DFT results

crystal & space group & functional & r2SCAN Sommerfeld coefficient [mJ/(mol K²)] & experiment \\
\hline
orthorhombic platinum monogermanide & - & r2SCAN with the coupling to phonons & 1.51 & Sommerfeld coefficient 1.39 mJ/(mol K²) (below 6 K, from the heat capacity, on a polycrystal) \\
AlB2-type VB2 & P6/mmm & r2SCAN with the coupling to phonons & 3.79 & Sommerfeld coefficient 4.74 mJ/(mol K²) \\
tetragonal ditungsten boride & I4/m, #87 & r2SCAN with the coupling to phonons & 6.24 & W2B (I4/mcm): Sommerfeld coefficient 5.19 mJ/(mol K²) \\
Nb4Sn & Cmmm & r2SCAN with the coupling to phonons & 24.77 & Nb4Sn (phase not stated): Sommerfeld coefficient 29 mJ/(mol K²) (8 K) \\
cubic Ca$_{3}$Ir$_{4}$Ge$_{4}$ & I$\bar{4}$3m, #217 & r2SCAN with the coupling to phonons & 34.09 & Sommerfeld coefficient 25 mJ/(mol K²) (roughly, at low temperatures, from the heat capacity, on a polycrystal) \\
vanadium aluminum carbide MAX phase & P6$_{3}$/mmc, #194 & r2SCAN with the coupling to phonons & 8.60 & Sommerfeld coefficient 9.08 mJ/(mol K²) (MAX phase, low-temperature heat capacity) \\